Calculated properties

## Ba2BiTaO6 (R-3)
r²SCANh results
calculated band gap: 3.56 eV
measured: Ba2BiTaO6 (R-3): band gap = 3.2 eV (film, 40 nm, optical absorption)

## 3C-SiC (F-43m), -3.6% biaxial strain in the (001) plane
DFT (PBEsol) results
calculated band gap: 0.86 eV
measured: unstrained SiC (β (cubic, diamond-type), F-43m): band gap = 2.2 eV